With GGA-PBEsol, we obtain for Cd$_{2}$CaSb$_{2}$ in P$\bar{3}$m1, trigonal a lowest optical phonon at the zone centre (negative if imaginary) of 43.75 cm⁻¹, a mean linear thermal expansion coefficient at 300 K of 15.78 10⁻⁶/K, a thermal expansion coefficient across the c axis at 300 K of 13.05 10⁻⁶/K, a thermal expansion coefficient along the c axis at 300 K of 21.24 10⁻⁶/K, a mean Grüneisen parameter at 300 K of 1.464 and a heat capacity at constant pressure at 300 K of 124.20 J/(mol K).

With GGA-PBEsol, we obtain for InMgLi$_{2}$ in Fm$\bar{3}$m, cubic a lowest optical phonon at the zone centre (negative if imaginary) of 147.3 cm⁻¹, a mean linear thermal expansion coefficient at 300 K of 31.39 10⁻⁶/K, a mean Grüneisen parameter at 300 K of 1.524, a heat capacity at constant pressure at 300 K of 93.76 J/(mol K) and an entropy at 298.15 K of 119.40 J/(mol K).

Calculations on half-Heusler SnAuMg with PET-OMAD-S (machine-learned potential) yield a lowest optical phonon at the zone centre (negative if imaginary) of 132.2 cm⁻¹, a mean linear thermal expansion coefficient at 300 K of 17.45 10⁻⁶/K, a mean Grüneisen parameter at 300 K of 2.086, a heat capacity at constant pressure at 300 K of 74.10 J/(mol K) and an entropy at 298.15 K of 117.03 J/(mol K).

Calculations on D022 NbPd3 in I4/mmm with GGA-PBEsol yield a lowest optical phonon at the zone centre (negative if imaginary) of 154.9 cm⁻¹, a mean linear thermal expansion coefficient at 300 K of 8.883 10⁻⁶/K, a thermal expansion coefficient across the c axis at 300 K of 8.288 10⁻⁶/K, a thermal expansion coefficient along the c axis at 300 K of 10.07 10⁻⁶/K, a mean Grüneisen parameter at 300 K of 2.283 and a heat capacity at constant pressure at 300 K of 98.08 J/(mol K).

Calculations on LiBiSe2 in R-3m with PET-OMAD-S (machine-learned potential) yield a lowest optical phonon at the zone centre (negative if imaginary) of 72.04 cm⁻¹, a mean linear thermal expansion coefficient at 300 K of 24.63 10⁻⁶/K, a thermal expansion coefficient across the c axis at 300 K of 20.37 10⁻⁶/K, a thermal expansion coefficient along the c axis at 300 K of 33.16 10⁻⁶/K, a mean Grüneisen parameter at 300 K of 1.635 and a heat capacity at constant pressure at 300 K of 99.84 J/(mol K).

With PET-OMAD-S (machine-learned potential), we obtain for AlGaScN$_{3}$ in P3m1, trigonal a lowest optical phonon at the zone centre (negative if imaginary) of 140.1 cm⁻¹, a mean linear thermal expansion coefficient at 300 K of 8.951 10⁻⁶/K, a thermal expansion coefficient across the c axis at 300 K of 9.024 10⁻⁶/K, a thermal expansion coefficient along the c axis at 300 K of 8.806 10⁻⁶/K, a mean Grüneisen parameter at 300 K of 1.879 and a heat capacity at constant pressure at 300 K of 113.58 J/(mol K).

With GGA-PBEsol, we obtain for ScInN$_{2}$ in P$\bar{4}$m2, tetragonal a lowest optical phonon at the zone centre (negative if imaginary) of 160.3 cm⁻¹, a mean electronic relative permittivity of 6.888, a mean linear thermal expansion coefficient at 300 K of 3.229 10⁻⁶/K, a mean Grüneisen parameter at 300 K of 0.635, a heat capacity at constant pressure at 300 K of 76.84 J/(mol K) and an entropy at 298.15 K of 80.56 J/(mol K).

Calculations on BNO$_{4}$ in I$\bar{4}$, tetragonal with PET-OMAD-S (machine-learned potential) yield a lowest optical phonon at the zone centre (negative if imaginary) of 294.2 cm⁻¹, a mean linear thermal expansion coefficient at 300 K of 6.189 10⁻⁶/K, a mean Grüneisen parameter at 300 K of 0.839, a heat capacity at constant pressure at 300 K of 75.66 J/(mol K) and an entropy at 298.15 K of 50.184 J/(mol K).

Calculations on L12 SnPt$_{3}$ (pressurized to 9 GPa) with PET-OMAD-S (machine-learned potential) yield a lowest optical phonon at the zone centre (negative if imaginary) of 104.6 cm⁻¹, a mean linear thermal expansion coefficient at 300 K of 11.45 10⁻⁶/K, a mean Grüneisen parameter at 300 K of 3.327, a heat capacity at constant pressure at 300 K of 99.88 J/(mol K) and an entropy at 298.15 K of 160.76 J/(mol K).

Calculations on beta-Y$_{2}$Si$_{2}$O$_{7}$ with PET-OMAD-S (machine-learned potential) yield a lowest optical phonon at the zone centre (negative if imaginary) of 111.0 cm⁻¹, a mean linear thermal expansion coefficient at 300 K of 1.452 10⁻⁶/K, a mean Grüneisen parameter at 300 K of 0.267, a heat capacity at constant pressure at 300 K of 191.6 J/(mol K) and an entropy at 298.15 K of 188.0 J/(mol K). In the lab, Y2Si2O7 (C2/m) shows a linear thermal expansion coefficient of 4 10⁻⁶/K (powder, 293.15 to 1473.15 K, high-temperature X-ray diffraction).

With GGA-PBEsol, we obtain for TlCu$_{2}$S$_{2}$ in I4/mmm, tetragonal a lowest optical phonon at the zone centre (negative if imaginary) of 36.10 cm⁻¹, a mean linear thermal expansion coefficient at 300 K of 27.75 10⁻⁶/K, a mean Grüneisen parameter at 300 K of 1.913, a heat capacity at constant pressure at 300 K of 125.70 J/(mol K) and an entropy at 298.15 K of 202.85 J/(mol K).

With GGA-PBEsol, we obtain for BAl$_{3}$As$_{4}$ in R3m, rhombohedral a lowest optical phonon at the zone centre (negative if imaginary) of 55.17 cm⁻¹, a mean linear thermal expansion coefficient at 300 K of 4.952 10⁻⁶/K, a thermal expansion coefficient across the c axis at 300 K of 6.347 10⁻⁶/K, a thermal expansion coefficient along the c axis at 300 K of 2.161 10⁻⁶/K, a mean Grüneisen parameter at 300 K of 0.677 and a heat capacity at constant pressure at 300 K of 172.00 J/(mol K).

With GGA-PBEsol, we obtain for AuHf$_{2}$ in I4/mmm, tetragonal a lowest optical phonon at the zone centre (negative if imaginary) of 83.95 cm⁻¹, a mean linear thermal expansion coefficient at 300 K of 8.671 10⁻⁶/K, a mean Grüneisen parameter at 300 K of 1.853, a heat capacity at constant pressure at 300 K of 75.06 J/(mol K) and an entropy at 298.15 K of 136.77 J/(mol K).

With PET-OMAD-S (machine-learned potential), we obtain for TiHfCN in P4/mmm a lowest optical phonon at the zone centre (negative if imaginary) of 219.8 cm⁻¹, a mean linear thermal expansion coefficient at 300 K of 7.266 10⁻⁶/K, a thermal expansion coefficient across the c axis at 300 K of 7.458 10⁻⁶/K, a thermal expansion coefficient along the c axis at 300 K of 6.880 10⁻⁶/K, a mean Grüneisen parameter at 300 K of 1.934 and a heat capacity at constant pressure at 300 K of 74.72 J/(mol K).

With GGA-PBEsol, we obtain for ε-Ti$_{2}$N a lowest optical phonon at the zone centre (negative if imaginary) of 75.65 cm⁻¹, a mean linear thermal expansion coefficient at 300 K of 5.412 10⁻⁶/K, a mean Grüneisen parameter at 300 K of 1.325, a heat capacity at constant pressure at 300 K of 58.53 J/(mol K) and an entropy at 298.15 K of 51.54 J/(mol K).

With PET-OMAD-S (machine-learned potential), we obtain for Ga$_{3}$P$_{2}$As in I$\bar{4}$m2, tetragonal a lowest optical phonon at the zone centre (negative if imaginary) of 77.53 cm⁻¹, a mean linear thermal expansion coefficient at 300 K of 5.415 10⁻⁶/K, a mean Grüneisen parameter at 300 K of 0.669, a heat capacity at constant pressure at 300 K of 135.06 J/(mol K) and an entropy at 298.15 K of 175.20 J/(mol K).

With PET-OMAD-S (machine-learned potential), we obtain for Heusler HfCu2Al in Fm-3m a lowest optical phonon at the zone centre (negative if imaginary) of 132.2 cm⁻¹, a mean linear thermal expansion coefficient at 300 K of 12.48 10⁻⁶/K, a mean Grüneisen parameter at 300 K of 1.847, a heat capacity at constant pressure at 300 K of 96.08 J/(mol K) and an entropy at 298.15 K of 140.20 J/(mol K).

With GGA-PBEsol, we obtain for C49 TiSi$_{2}$ in Cmcm, orthorhombic a lowest optical phonon at the zone centre (negative if imaginary) of 197.0 cm⁻¹, a mean linear thermal expansion coefficient at 300 K of 8.823 10⁻⁶/K, a mean Grüneisen parameter at 300 K of 1.435, a heat capacity at constant pressure at 300 K of 64.35 J/(mol K) and an entropy at 298.15 K of 59.46 J/(mol K). Experimentally, Ti0.33333Si0.66667 (alloy, Fddd) has a heat capacity of 22 J/(mol K) (298.15 K, differential scanning calorimetry). Experimentally, TiSi2 (Cmcm) has a linear thermal expansion coefficient of 10.9 10⁻⁶/K (film, 295 to 648 K, in situ substrate curvature on heating). Experimentally, TiSi2 (Fddd) has a standard entropy of 61.1 J/(mol K) (298.15 K).

With PET-OMAD-S (machine-learned potential), we obtain for Co$_{2}$RhTa in P4/mmm, tetragonal a lowest optical phonon at the zone centre (negative if imaginary) of 138.5 cm⁻¹, a mean linear thermal expansion coefficient at 300 K of 5.502 10⁻⁶/K, a mean Grüneisen parameter at 300 K of 1.300, a heat capacity at constant pressure at 300 K of 93.56 J/(mol K) and an entropy at 298.15 K of 118.36 J/(mol K).

Calculations on A15 Mo$_{3}$Si with GGA-PBEsol yield a lowest optical phonon at the zone centre (negative if imaginary) of 145.5 cm⁻¹, a mean linear thermal expansion coefficient at 300 K of 5.712 10⁻⁶/K, a mean Grüneisen parameter at 300 K of 1.769, a heat capacity at constant pressure at 300 K of 91.44 J/(mol K) and an entropy at 298.15 K of 100.60 J/(mol K). In the lab, it shows a linear thermal expansion coefficient of 6.98 10⁻⁶/K (A15, 298 to 1273 K), a heat capacity of 93.1 J/(mol K) (single crystal, 298 K) and a standard entropy of 106.3 J/(mol K) (single crystal, 298 K).

Calculations on Pb2CdTe3 in P-3m1 with GGA-PBEsol yield a lowest optical phonon at the zone centre (negative if imaginary) of 50.95 cm⁻¹, a mean linear thermal expansion coefficient at 300 K of 19.54 10⁻⁶/K, a mean Grüneisen parameter at 300 K of 2.159, a heat capacity at constant pressure at 300 K of 153.60 J/(mol K) and an entropy at 298.15 K of 321.42 J/(mol K).

With PET-OMAD-S (machine-learned potential), we obtain for AgRu$_{3}$ in P4/mmm, tetragonal a lowest optical phonon at the zone centre (negative if imaginary) of 110.2 cm⁻¹, a mean linear thermal expansion coefficient at 300 K of 9.816 10⁻⁶/K, a mean Grüneisen parameter at 300 K of 2.500, a heat capacity at constant pressure at 300 K of 96.80 J/(mol K) and an entropy at 298.15 K of 131.92 J/(mol K).

Calculations on KO$_{3}$Br in R3m, rhombohedral with GGA-PBEsol yield a lowest optical phonon at the zone centre (negative if imaginary) of 99.36 cm⁻¹, a mean linear thermal expansion coefficient at 300 K of 49.57 10⁻⁶/K, a thermal expansion coefficient across the c axis at 300 K of 70.83 10⁻⁶/K, a thermal expansion coefficient along the c axis at 300 K of 7.035 10⁻⁶/K, a mean Grüneisen parameter at 300 K of 1.386 and a heat capacity at constant pressure at 300 K of 107.85 J/(mol K). In the lab, it shows a heat capacity of 104.9 J/(mol K) (trigonal, 298 K).

Calculations on CaGaSiH in P3m1 with GGA-PBEsol yield a lowest optical phonon at the zone centre (negative if imaginary) of 161.1 cm⁻¹, a mean linear thermal expansion coefficient at 300 K of 14.32 10⁻⁶/K, a thermal expansion coefficient across the c axis at 300 K of 9.202 10⁻⁶/K, a thermal expansion coefficient along the c axis at 300 K of 24.56 10⁻⁶/K, a mean Grüneisen parameter at 300 K of 1.219 and a heat capacity at constant pressure at 300 K of 76.04 J/(mol K).

With PET-OMAD-S (machine-learned potential), we obtain for rhombohedral Bi in R$\bar{3}$m, rhombohedral (pressurized to 1 GPa) a lowest optical phonon at the zone centre (negative if imaginary) of 59.99 cm⁻¹, a mean linear thermal expansion coefficient at 300 K of 9.321 10⁻⁶/K, a mean Grüneisen parameter at 300 K of 0.875, a heat capacity at constant pressure at 300 K of 24.84 J/(mol K) and an entropy at 298.15 K of 54.37 J/(mol K). When Bi (R-3m) at ambient pressure is measured, the linear thermal expansion coefficient is 13 10⁻⁶/K (at STP), the Grüneisen parameter is 1.11 (298 K) and the standard entropy is 56.74 J/(mol K) (298.15 K). When Bi (α-As type, R-3m) at ambient pressure is measured, the heat capacity is 25.52 J/(mol K) (298 K).

With PET-OMAD-S (machine-learned potential), we obtain for wurtzite InN in P63mc (at 3 GPa) a lowest optical phonon at the zone centre (negative if imaginary) of 77.57 cm⁻¹, a mean linear thermal expansion coefficient at 300 K of 4.020 10⁻⁶/K, a thermal expansion coefficient across the c axis at 300 K of 3.449 10⁻⁶/K, a thermal expansion coefficient along the c axis at 300 K of 5.164 10⁻⁶/K, a mean Grüneisen parameter at 300 K of 0.834 and a heat capacity at constant pressure at 300 K of 38.98 J/(mol K). In the lab, InN (P63mc) at ambient pressure shows a linear thermal expansion coefficient of 3.8 10⁻⁶/K (in the basal plane, 295 K), a linear thermal expansion coefficient of 3 10⁻⁶/K (along c) and a heat capacity of 41.2 J/(mol K) (298 K). In the lab, InN (wurtzite, P63mc) at ambient pressure shows a linear thermal expansion coefficient of 3.8 10⁻⁶/K (298 K).

Calculations on stishovite (SiO2) in P42/mnm with LDA yield a lowest optical phonon at the zone centre (negative if imaginary) of 216.9 cm⁻¹, a mean linear thermal expansion coefficient at 300 K of 3.675 10⁻⁶/K, a thermal expansion coefficient across the c axis at 300 K of 4.449 10⁻⁶/K, a thermal expansion coefficient along the c axis at 300 K of 2.127 10⁻⁶/K, a mean Grüneisen parameter at 300 K of 1.147 and a heat capacity at constant pressure at 300 K of 41.52 J/(mol K). Experimentally, it has a linear thermal expansion coefficient of 7.8 10⁻⁶/K (stishovite, along a, 300 K), a linear thermal expansion coefficient of 8 10⁻⁶/K (stishovite, along a, 291 to 773 K), a linear thermal expansion coefficient of 4.1 10⁻⁶/K (stishovite, along c, 298 to 673 K), a Grüneisen parameter of 1.13 (stishovite, 298 K, ultrasonic pulse) and a heat capacity of 42.99 J/(mol K) (stishovite, 298 K).

Calculations on anti-NiAs-type NbN with GGA-PBEsol yield a lowest optical phonon at the zone centre (negative if imaginary) of 175.8 cm⁻¹, a mean linear thermal expansion coefficient at 300 K of 4.727 10⁻⁶/K, a thermal expansion coefficient across the c axis at 300 K of 6.184 10⁻⁶/K, a thermal expansion coefficient along the c axis at 300 K of 1.813 10⁻⁶/K, a mean Grüneisen parameter at 300 K of 1.654 and a heat capacity at constant pressure at 300 K of 37.18 J/(mol K). Experimentally, NbN (cubic, Fm-3m) has a linear thermal expansion coefficient of 10.1 10⁻⁶/K (293 to 1273 K). Experimentally, NbN (fcc, Fm-3m) has a linear thermal expansion coefficient of 10.1 10⁻⁶/K. Experimentally, NbN (phase not stated) has a linear thermal expansion coefficient of 10.1 10⁻⁶/K (293 to 543 K) and a heat capacity of 38.99 J/(mol K) (298.15 K).

Calculations on Pd3Pb in Pm-3m with LDA yield a lowest optical phonon at the zone centre (negative if imaginary) of 97.62 cm⁻¹, a mean linear thermal expansion coefficient at 300 K of 12.03 10⁻⁶/K, a mean Grüneisen parameter at 300 K of 2.546, a heat capacity at constant pressure at 300 K of 99.96 J/(mol K) and an entropy at 298.15 K of 160.96 J/(mol K).

Calculations on AlGaSb$_{2}$ in P$\bar{4}$m2, tetragonal with GGA-PBEsol yield a lowest optical phonon at the zone centre (negative if imaginary) of 57.02 cm⁻¹, a mean linear thermal expansion coefficient at 300 K of 5.096 10⁻⁶/K, a mean Grüneisen parameter at 300 K of 0.604, a heat capacity at constant pressure at 300 K of 93.40 J/(mol K) and an entropy at 298.15 K of 144.36 J/(mol K).

Calculations on CdTi$_{3}$C in Pm$\bar{3}$m, cubic with PET-OMAD-S (machine-learned potential) yield a lowest optical phonon at the zone centre (negative if imaginary) of 159.2 cm⁻¹, a mean linear thermal expansion coefficient at 300 K of 7.315 10⁻⁶/K, a mean Grüneisen parameter at 300 K of 1.364, a heat capacity at constant pressure at 300 K of 105.55 J/(mol K) and an entropy at 298.15 K of 121.30 J/(mol K).

Calculations on MoRu2Al in Fm-3m with GGA-PBEsol yield a lowest optical phonon at the zone centre (negative if imaginary) of 150.0 cm⁻¹, a mean linear thermal expansion coefficient at 300 K of 7.900 10⁻⁶/K, a mean Grüneisen parameter at 300 K of 2.248, a heat capacity at constant pressure at 300 K of 95.28 J/(mol K) and an entropy at 298.15 K of 118.20 J/(mol K).